First-principles data

Crystal; Symmetry; Method; Result; observed
hexagonal PuGa₂; P6/mmm; r2SCAN; "ΔE_hull 6 meV/atom; cohesion energy 3.51 eV per atom; total density of states (TDOS) at E_F 0.74 per eV per atom; bare electronic specific heat coefficient γ 5.25 mJ/(mol K²); mass density 9.67 g/cm^3; formation energy with SOC -0.518 eV per atom"; density 9.77 g/cm³ (AlB2 type, X-ray), formation enthalpy -189.9 kJ/mol (solution calorimetry)
monoclinic LiAg₃Ir₂O₆; C2/m; r2SCAN; "ΔE_hull 24 meV/atom; cohesion energy 4.25 eV per atom; total density of states (TDOS) at E_F 0.24 per eV per atom; bare electronic specific heat coefficient γ 6.7 mJ/(mol K²); mass density 8.87 g/cm^3; formation energy with SOC -0.815 eV per atom"; -
monoclinic LuY₅S₆; C2/m; r2SCAN; "ΔE_hull 0.0 meV/atom; cohesion energy 5.79 eV per atom; total density of states (TDOS) at E_F 0.43 per eV per atom; bare electronic specific heat coefficient γ 12.1 mJ/(mol K²); mass density 5.40 g/cm^3"; -
tetragonal Sc₁₂GaAl₃; P4/mmm; r2SCAN; "ΔE_hull 40 meV/atom; cohesion energy 4.15 eV per atom; total density of states (TDOS) at E_F 0.75 per eV per atom; bare electronic specific heat coefficient γ 28.3 mJ/(mol K²); mass density 3.30 g/cm^3"; -
U2Co3BeSi4; P-4m2; r2SCAN; "ΔE_hull 56 meV/atom; cohesion energy 5.25 eV per atom; total density of states (TDOS) at E_F 0.59 per eV per atom; bare electronic specific heat coefficient γ 14.0 mJ/(mol K²); mass density 8.95 g/cm^3; formation energy with SOC -0.513 eV per atom"; -
tetragonal YCu₄Al₈; I4/mmm; r2SCAN; "ΔE_hull 0.0 meV/atom; cohesion energy 4.07 eV per atom; total density of states (TDOS) at E_F 0.25 per eV per atom; bare electronic specific heat coefficient γ 7.7 mJ/(mol K²); mass density 4.77 g/cm^3"; -
tetragonal La₂Co₂SnSi; P4mm; r2SCAN; "ΔE_hull 133 meV/atom; cohesion energy 4.72 eV per atom; total density of states (TDOS) at E_F 0.55 per eV per atom; bare electronic specific heat coefficient γ 7.80 mJ/(mol K²); mass density 6.68 g/cm^3; formation energy with SOC -0.519 eV per atom"; -
YCd3; Fm-3m; r2SCAN; "ΔE_hull 22 meV/atom; cohesion energy 2.14 eV per atom; total density of states (TDOS) at E_F 0.31 per eV per atom; bare electronic specific heat coefficient γ 2.92 mJ/(mol K²); mass density 7.81 g/cm^3"; -
rhombohedral MnPt₂Al₄; R-3m; r2SCAN; "ΔE_hull 0.0 meV/atom; cohesion energy 5.02 eV per atom; total density of states (TDOS) at E_F 0.24 per eV per atom; bare electronic specific heat coefficient γ 3.92 mJ/(mol K²); mass density 8.53 g/cm^3; formation energy with SOC -0.880 eV per atom"; -
orthorhombic Hf₃PdAl₃; Cmcm; r2SCAN; "ΔE_hull 84 meV/atom; cohesion energy 5.38 eV per atom; total density of states (TDOS) at E_F 0.49 per eV per atom; bare electronic specific heat coefficient γ 8.05 mJ/(mol K²); mass density 9.41 g/cm^3; formation energy with SOC -0.526 eV per atom"; -
tetragonal Fe₂NbGa; P4/mmm; r2SCAN; "ΔE_hull 131 meV/atom; cohesion energy 4.75 eV per atom; total density of states (TDOS) at E_F 0.35 per eV per atom; bare electronic specific heat coefficient γ 3.32 mJ/(mol K²); mass density 8.35 g/cm^3"; -
monoclinic IrPtBi₆; C2/m; r2SCAN+rVV10; "ΔE_hull 37 meV/atom; cohesion energy 3.72 eV per atom; total density of states (TDOS) at E_F 0.57 per eV per atom; bare electronic specific heat coefficient γ 10.72 mJ/(mol K²); mass density 11.69 g/cm^3; formation energy with SOC -0.018 eV per atom"; -
tetragonal Ca₂FeNi₃As₄; P-4m2; r2SCAN; "ΔE_hull 11 meV/atom; cohesion energy 4.11 eV per atom; total density of states (TDOS) at E_F 0.48 per eV per atom; bare electronic specific heat coefficient γ 11.4 mJ/(mol K²); mass density 6.16 g/cm^3"; -
orthorhombic NbV₅W₆; Immm; r2SCAN; "ΔE_hull 43 meV/atom; cohesion energy 6.52 eV per atom; total density of states (TDOS) at E_F 0.79 per eV per atom; bare electronic specific heat coefficient γ 22.4 mJ/(mol K²); mass density 13.54 g/cm^3; formation energy with SOC -0.037 eV per atom"; -
orthorhombic PdPt₃Ge₂; Pmc2₁; r2SCAN; "ΔE_hull 35 meV/atom; cohesion energy 5.24 eV per atom; total density of states (TDOS) at E_F 0.17 per eV per atom; bare electronic specific heat coefficient γ 2.40 mJ/(mol K²); mass density 14.9 g/cm^3; formation energy with SOC -0.390 eV per atom"; -
AgGaSe2; Pmn21; r2SCAN+rVV10; "ΔE_hull 90 meV/atom; cohesion energy 3.33 eV per atom; total density of states (TDOS) at E_F 0.02 per eV per atom; bare electronic specific heat coefficient γ 0.24 mJ/(mol K²); mass density 5.62 g/cm^3"; "AgGaSe2 (I-42d): cohesive energy 3.651 eV per atom (mass spectrometry); AgGaSe2 (chalcopyrite, I-42d): density 5.7 g/cm³ (298 K)"
Sc2Ni2Au; P4/mbm; r2SCAN; "ΔE_hull 53 meV/atom; cohesion energy 4.74 eV per atom; total density of states (TDOS) at E_F 0.72 per eV per atom; bare electronic specific heat coefficient γ 8.45 mJ/(mol K²); mass density 8.40 g/cm^3; formation energy with SOC -0.597 eV per atom"; -
K2Cd3SnP4; Cm; r2SCAN+rVV10; "ΔE_hull 0.0 meV/atom; cohesion energy 2.71 eV per atom; total density of states (TDOS) at E_F 0.03 per eV per atom; bare electronic specific heat coefficient γ 0.7 mJ/(mol K²); mass density 4.28 g/cm^3; formation energy with SOC -0.364 eV per atom"; -
tetragonal Ca₂AgAu₄Sn₃; P-4m2; r2SCAN; "ΔE_hull 53 meV/atom; cohesion energy 3.52 eV per atom; total density of states (TDOS) at E_F 0.37 per eV per atom; bare electronic specific heat coefficient γ 8.8 mJ/(mol K²); mass density 9.37 g/cm^3; formation energy with SOC -0.481 eV per atom"; -
tetragonal YAu₂ZnAl; I-4m2; r2SCAN; "ΔE_hull 29 meV/atom; cohesion energy 3.88 eV per atom; total density of states (TDOS) at E_F 0.47 per eV per atom; bare electronic specific heat coefficient γ 5.55 mJ/(mol K²); mass density 9.84 g/cm^3; formation energy with SOC -0.703 eV per atom"; -
tetragonal La₈GeP₅; I-4; r2SCAN+rVV10; "ΔE_hull 22 meV/atom; cohesion energy 5.42 eV per atom; total density of states (TDOS) at E_F 0.95 per eV per atom; bare electronic specific heat coefficient γ 31.4 mJ/(mol K²); mass density 6.01 g/cm^3"; -
monoclinic Cs₃Tl₂NpSe₆; C2/m; r2SCAN+rVV10; "ΔE_hull 93 meV/atom; cohesion energy 3.42 eV per atom; total density of states (TDOS) at E_F 0.43 per eV per atom; bare electronic specific heat coefficient γ 12.1 mJ/(mol K²); mass density 6.39 g/cm^3; formation energy with SOC -1.054 eV per atom"; -
FeRu3Ga2; P4/mmm; r2SCAN; "ΔE_hull 34 meV/atom; cohesion energy 5.10 eV per atom; total density of states (TDOS) at E_F 0.77 per eV per atom; bare electronic specific heat coefficient γ 10.98 mJ/(mol K²); mass density 10.39 g/cm^3"; -
orthorhombic CoGaAl; Pnma; r2SCAN; "ΔE_hull 95 meV/atom; cohesion energy 3.98 eV per atom; total density of states (TDOS) at E_F 0.44 per eV per atom; bare electronic specific heat coefficient γ 3.09 mJ/(mol K²); mass density 5.87 g/cm^3"; -
rhombohedral Zr₂Zn₂C; R-3m; r2SCAN; "ΔE_hull 185 meV/atom; cohesion energy 4.83 eV per atom; total density of states (TDOS) at E_F 0.29 per eV per atom; bare electronic specific heat coefficient γ 3.45 mJ/(mol K²); mass density 6.53 g/cm^3"; -
monoclinic UHf₃Se₈; C2/m; r2SCAN+rVV10; "ΔE_hull 43 meV/atom; cohesion energy 5.47 eV per atom; total density of states (TDOS) at E_F 0.26 per eV per atom; bare electronic specific heat coefficient γ 7.2 mJ/(mol K²); mass density 7.18 g/cm^3; formation energy with SOC -1.497 eV per atom"; -
tetragonal Zr₂PtAl₂; P4/mbm; r2SCAN; "ΔE_hull 47 meV/atom; cohesion energy 5.71 eV per atom; total density of states (TDOS) at E_F 0.32 per eV per atom; bare electronic specific heat coefficient γ 3.80 mJ/(mol K²); mass density 7.85 g/cm^3; formation energy with SOC -0.855 eV per atom"; -
tetragonal AgTeSe₂; P4/mmm; r2SCAN+rVV10; "ΔE_hull 30 meV/atom; cohesion energy 2.81 eV per atom; total density of states (TDOS) at E_F 0.47 per eV per atom; bare electronic specific heat coefficient γ 4.48 mJ/(mol K²); mass density 6.97 g/cm^3; formation energy with SOC -0.034 eV per atom"; -
MnRhTiTe4; P1; r2SCAN; "ΔE_hull 79 meV/atom; cohesion energy 3.78 eV per atom; total density of states (TDOS) at E_F 0.36 per eV per atom; bare electronic specific heat coefficient γ 5.88 mJ/(mol K²); mass density 6.93 g/cm^3; formation energy with SOC -0.571 eV per atom"; -
cubic Fe₃NiSi; P2₁3; r2SCAN; "ΔE_hull 4 meV/atom; cohesion energy 4.92 eV per atom; total density of states (TDOS) at E_F 0.71 per eV per atom; bare electronic specific heat coefficient γ 8.40 mJ/(mol K²); mass density 7.31 g/cm^3"; -
orthorhombic Sc₃WB₇; Cmcm; r2SCAN; "ΔE_hull 62 meV/atom; cohesion energy 6.54 eV per atom; total density of states (TDOS) at E_F 0.11 per eV per atom; bare electronic specific heat coefficient γ 3.0 mJ/(mol K²); mass density 5.72 g/cm^3; formation energy with SOC -0.774 eV per atom"; -
monoclinic NiTeSe₄; C2/m; r2SCAN+rVV10; "ΔE_hull 109 meV/atom; cohesion energy 3.11 eV per atom; total density of states (TDOS) at E_F 0.45 per eV per atom; bare electronic specific heat coefficient γ 6.36 mJ/(mol K²); mass density 6.12 g/cm^3; formation energy with SOC -0.067 eV per atom"; -